DFT results

GeSc₂Te [R3̄m] was studied in r²SCAN, where its calculated density equals 5.15 g/cc, its energy relative to the most stable decomposition products equals 20 meV/atom, its cohesive energy equals 4.73 eV per atom and its DOS(E_F) equals 0.13 per eV per atom.
NaF [P63/mmc] was studied in PBEsol+D3, where its cell volume per atom equals 15 A^3/atom. Measurements on NaF (Fm-3m) find a volume of 12.49 Å³/atom (341 K, diffraction).
Within evGW@r2SCAN, ZnCdSSe [Cm] (at 1.5 GPa) is found to have a calculated lowest direct bandgap of 2.656 eV. Measurements on Cd0.5Zn0.5S0.5Se0.5 (wurtzite, P63mc) find a band gap of 2.45 eV (film, 300 K, optical transmission).
Within r2SCAN, corrected for spin-orbit coupling, rock-salt ThN [Fm-3m] is found to have an E_form of -1.7 eV per atom. In experiments on it, the formation enthalpy is -378.7 kJ/mol, or -1.962 eV/atom (cubic, 298 K).
BrH₈N₃Zn [P2₁/c] was studied in r2SCAN+rVV10, where its N–H nearest-neighbor distance equals 1.02 Å, its Zn–N nearest-neighbor distance equals 1.97 Å and its H–Br nearest-neighbor distance equals 2.50 Å.
Within r2SCAN+rVV10, AsKS₅Sn [Pbam] (T/K = 300) is found to have a phononic part of the thermal conductivity of 0.52 W/m-K, an isotopically pure lattice thermal conductivity of 0.53 W/m-K, a phonon thermal conductivity for a grain size of 100 nm of 0.47 W/m-K, a lattice thermal diffusivity (D_lat) of 0.36 mm²/s, an isochoric volumetric heat capacity of 1.45 MJ/(m³ K) and an anharmonic phonon linewidth as a percentage of phonon frequency (weighted by heat capacity) of 5.4.
CCsKN₂ [Cm] was studied in r²SCAN, where its Cs 5p orbital occupancy per atom equals 5.9, its occupied Cs 5p band centre relative to the VBM equals -8.17 eV, its K 3p orbital occupancy per atom equals 6.0, its occupied K 3p band centre relative to the VBM equals -13.92 eV, its C 2p orbital occupancy per atom equals 2.0 and its occupied C 2p band centre relative to the VBM equals -4.26 eV.
F₈Rb₂U [Imm2] was studied in r²SCAN, where its electron DOS mass m_de equals 32 m_0, its conduction-band effective DOS at 300 K equals 4.6e+21 cm^-3, its energy separation between the two lowest conduction bands equals 0.01 eV, its m_h* equals 28 m_0, its effective hole mass for density of states calculations equals 24 m_0 and its effective density of states for holes at T = 300 K equals 3e+21 cm^-3.
Within r2SCAN+U, As₂MnO₄ [P4₂/mbc] (T/K = 600) is found to have a median mean free path Λ of thermal energy carriers of 10 nm, a median v_g (heat carriers) of 2.4 km/s and a median lifetime of heat-carrying phonons of 3.7 ps.
CoO₃Sr [C222₁] was studied in r2SCAN+U, where its ΔE_hull equals 39 meV/atom and its calculated density equals 5.66 g/cc. As measured, CoO3Sr (perovskite, Pm-3m) has a density of 5.605 g/cm³ (from unit-cell volume).
Ge₃S₄Sr [Pm] was studied in r²SCAN (remark: signs depend on the cell's orientation), where its second-order NLO tensor element d33 equals -23.6 pm/V, its second-order NLO tensor element d12 equals -11.0 pm/V, its second-order NLO tensor element d32 equals -8.56 pm/V, its second-order NLO tensor element d31 equals 4.51 pm/V, its second-order NLO tensor element d13 equals 3.29 pm/V and its second-order NLO tensor element d11 equals -1.12 pm/V.
Within r²SCAN, Cd₂CsPb₂Rb₃ [Pm] is found to have a pressure derivative of the band gap of 24.4 meV/GPa, a calculated volume deformation potential of the band gap a_V of -0.29 eV, a calculated direct band gap deformation potential ∂E_g,dir/∂ln V of 0.25 eV and a bulk modulus of elasticity of 11.9 GPa.